Simulation summary

| Compound | Space group | System | Method | Remark | Result | observed |
|---|---|---|---|---|---|---|
| PuCoC₂ | Amm2 | (001) in-plane biaxial strain of +2.25% | DFT-LDA | - | DOS within ~0.2 eV of EF 1.899 states/eV per atom; mean Fermi speed 0.805 10⁵ m/s; spin polarisation in the vicinity of the Fermi level 84.87 %; highest spin moment of any atom 4.707 μB | - |
| C16H13ClO2S | P-1 | Cl vacancy | HSE06 hybrid DFT | - | (0/-) level relative to the valence band maximum 3.25 eV; (0/-) level's depth below the conduction band minimum 0.23 eV | - |
| K₂BiScTe₄ | P2/m | - | r²SCAN+rVV10 | - | electron effective mass for density of states calculations 1.8 m_e; conduction-band effective DOS at 300 K 5.9e+19 cm^-3; energy of the next conduction band above the lowest one 0.13 eV; effective mass of a hole (m*h) 1.4 m_e; density-of-states mass md* for holes 1.8 m_e; effective density of states in the valence band at 300 K 6.3e+19 cm^-3 | - |
| Rh2MgIn | P4/mmm | - | DFT (PBEsol) | without LO-TO splitting | top zone-centre optical mode 311 cm⁻¹ | - |
| TeAsCl | P3m1 | - | PET-MAD-S 1.6+D3(BJ) (machine-learned potential) | - | elastic constant C44 15.89 GPa; VRH Poisson's ratio 0.237 | - |
| Hf₂TiNi₂Pd₂As₄ | Pm | temp. 600 K | r2SCAN meta-GGA | - | cubic force at classical thermal amplitudes (% of harmonic) 25; percentage contribution of four-phonon processes to the scattering of heat-carrying phonons 6; coherence contribution to lattice thermal conductivity in percent 8 | - |
| RbMg₄Sb₃ | P4/mmm | at 2 GPa | BLYP | - | lowest zone-center optical phonon frequency (negative if imaginary) 44.08 cm⁻¹ | - |
| BiMgSbO₆ | P321 | - | r²SCAN+rVV10 | - | volumetric mass density 7.10 g cm⁻³; energy above the convex hull of competing phases 26 meV atom⁻¹; cohesive energy per atom 4.42 eV per atom | - |
| BaCoS₂(001) | P-1 | top layer BaCoS₂, then BaCoS₂, pattern: 1 of 2 that end so, from the bulk band edges | r2SCAN meta-GGA | - | VBM depth below vacuum 4.06 eV | - |
| Ba₈In₈O₁₉ | Cm | chlorine substituting for oxygen, Wyckoff position 4b at (0.28, 0.39, 0.22) | r²SCAN with HSE06 band edges | further charges may be stable | (+/-) level relative to the valence band maximum 2.20 eV | - |
| ordered Cd₀.₅Zn₀.₅Sb₂(131) | F222 | - | r²SCAN+rVV10 | - | γ_surf 0.49 J/m^2 | - |
| TaW₂ | Fd-3m | - | r²SCAN+rVV10 | doubtful: it includes the strain energy of another functional's geometry | ΔEf 0.07 eV per atom | - |
| hexagonal MnPtGa | P6₃/mmc | - | r2SCAN meta-GGA | - | saturation magnetization 1.05 T; P(EF) 2 % | saturation moment per atom 0.8767 μB (Ni2In type, powder, 4 K, VSM magnetometry) |
| ZrCuSiAs | P4/nmm | holes | r²SCAN+SOC | The undoped crystal's own electrons and holes change the coefficient by 10 μV/K or more up to 10²¹ per cm³ at 300 K, up to 10²¹ at 600 K and up to 10²¹ at 900 K, and the second set's often at heavier doping and lower temperature too. Those values, of which some even have their sign reversed, hang on the overlap, and on giving electrons and holes the same relaxation time. r2SCAN can close a real gap. HSE06 gives these bands no gap | Seebeck coefficient S at T = 600 K and doping concentration 1e+18 cm⁻³ -14 μV/K; Seebeck coefficient S at T = 600 K and doping concentration 1e+20 cm⁻³ -15 μV/K; Seebeck coefficient S at T = 600 K and doping concentration 1e+21 cm⁻³ -18 μV/K | - |
| CaAlTaO₅ | P2₁/c | - | r²SCAN+SOC | - | valence-band spin-splitting energy 0.00 meV; valence-band spin-splitting strength αv 0.00 eV Å; conduction band spin-splitting energy 0.00 meV; coefficient α of the linear-in-k spin splitting in the conduction band 0.00 eV Å | - |
| CeBi₂O₄Te | P4/mmm | - | r²SCAN+U | - | magnetic moment on the cerium atom 0.10 μB | - |
| FeNi₂RhN | P4/mmm | - | r²SCAN+SOC | - | m_orb(Ni) for M ∥ c 0.044 μB; m_orb(N) for M ∥ c 0.001 μB; μ_orb of Ni (spins ∥ a) 0.030 μB | - |
| Al₆AsSb₅(100) | C2 | slab thickness = 19.3 Å | HSE06 hybrid DFT | - | VBM depth below vacuum 5.31 eV | - |
| TaWTeSe₃ | Pm | - | r²SCAN+rVV10 | - | ΔEf -0.63 eV per atom | - |
| Hf₂TeS₆ | C2/m | niobium substituting for hafnium | DD-RSH-CAM | - | (+/0) level relative to the valence band maximum 1.04 eV; (+/0) level's depth below the conduction band minimum 0.81 eV; (0/-) level relative to the valence band maximum 1.45 eV; (0/-) level's depth below the conduction band minimum 0.40 eV | - |
| Sc₅MgAu₄ | P4/mmm | - | r2SCAN meta-GGA | - | unscreened plasma frequency 4.66 eV; Fermi-surface rms average of vF 5.02 ×10⁵ m/s; product of resistivity and mean free path 11.9 ×10⁻¹⁶ Ω m²; minimum plasma energy ħω_p 3.78 eV; maximum Drude plasma frequency 5.04 eV; product of resistivity and electron mean free path along the most favourable axis 10.3 ×10⁻¹⁶ Ω m² | - |
| Sr₃CaTa₂O₉ | P-3m1 | - | r2SCAN meta-GGA | - | cell volume per atom 14.0 Å^3/atom | - |
| CaPt₅Sb | R-3 | - | r2SCAN meta-GGA | - | orbital-resolved DOS at EF for Ca 3d (eV⁻¹ per Ca atom) 0.16; orbital-resolved DOS at EF for Pt 5d (eV⁻¹ per Pt atom) 0.79; orbital-resolved DOS at EF for Sb 5s (eV⁻¹ per Sb atom) 0.061; orbital-resolved DOS at EF for Sb 5p (eV⁻¹ per Sb atom) 0.39 | - |
| V₃GaN | Cmcm | - | PBEsol+DMFT at 600 K with a fixed double counting | - | minimum of the magnetic-ion character at the VBM and at the CBM (DMFT, 0 if gapless or if the gap is set by a wide band) 0.00 % | - |
| CaLu2O4 | Fd-3m | - | SevenNet-0 (machine-learned potential) | - | Hill-averaged shear modulus GH 46.56 GPa; aggregate Young's modulus Y (VRH) 123.5 GPa; elastic constant C11 161.0 GPa; elastic constant C12 97.06 GPa; elastic constant C44 59.93 GPa; VRH Poisson's ratio 0.326 | - |
| CuAuZn₆ | P-1 | - | r2SCAN meta-GGA | - | mean Bader effective charge QB of Cu -0.19 e; mean Bader effective charge QB of Au -0.88 e; mean Bader effective charge QB of Zn 0.18 e | - |
| cubic ZnTe | - | chlorine–hydrogen defect pair (Cl_Te–Hᵢ) | HSE06 hybrid DFT | - | metastable (2+/+) level relative to the valence band maximum 1.03 eV; metastable (2+/+) level's depth below the conduction band minimum 1.21 eV | - |
| cubic TiRu (110)/orthorhombic GeF₂ (011) | - | - | r²SCAN+rVV10 with HSE06 band edges | this method failed a lab check: a barrier's change between two metals on one substrate | φBn 2.32 eV; φBp 2.82 eV | - |
| Cs₃IO₅ | Cmcm | sulfur substituting for oxygen, 8g site at fractional coordinates 0.19, 0.75, 0.25, in equilibrium with the competing phases the host would decompose into | r²SCAN with HSE06 band edges | further charges may be stable | formation energy for EF in the middle of the band gap 8.66 eV | - |
| CdSnSbAs | I2₁2₁2₁ | - | r²SCAN+rVV10 | - | principal EFG component Vzz at the Cd site -2.11 ×10²¹ V/m²; EFG asymmetry (Cd) 0.50; principal EFG component Vzz at the Sn site -3.11 ×10²¹ V/m²; EFG asymmetry (Sn) 0.63; principal EFG component Vzz at the Sb site -24.6 ×10²¹ V/m²; EFG asymmetry (Sb) 0.73 | - |
| BaCoIrP₂ | I-4m2 | - | r2SCAN meta-GGA | - | width of the hyperbolic frequency range 0.00 eV; average interband contribution to Im(ε) in the 800–2500 nm range 17 | - |
| Zn₃P₂S₈ | P-4n2 | - | r2SCAN meta-GGA | - | largest linear electro-optic coefficient 3.83 pm/V; (n³r)_max 45.6 pm/V; largest electro-optic n³r normalised to the permittivity along the field 5.48 pm/V | - |